{"compound": "intermetallic YAuSn", "space_group": "P63mc, #186", "method": "r²SCAN", "states at the Fermi level [per eV per atom]": 0.12}
{"compound": "Ca2MgWO6 (calcium magnesium tungstate)", "space_group": "P21/c, #14", "method": "r²SCAN", "elastic constant (C44) [GPa]": 106, "elastic constant (C55) [GPa]": 90.9, "elastic constant (C66) [GPa]": 77.2, "elastic constant (C15) [GPa]": 3.5, "elastic constant (C25) [GPa]": -3.3, "elastic constant (C35) [GPa]": 5.5}
{"compound": "RbInCrBr6 (rubidium indium chromium bromide)", "space_group": "P312, #149", "method": "r²SCAN+U+rVV10", "energy above hull [meV/atom]": 127, "density [g/cm³]": 3.89}
{"compound": "intermetallic MnFe2Sn", "space_group": "P4/mmm, #123", "method": "BLYP", "magnetic moment [μB/atom]": 0.29, "measured": "MnFe2Sn (P63/mmc): saturation moment per atom = 1.468 μB (polycrystal, 10 K)"}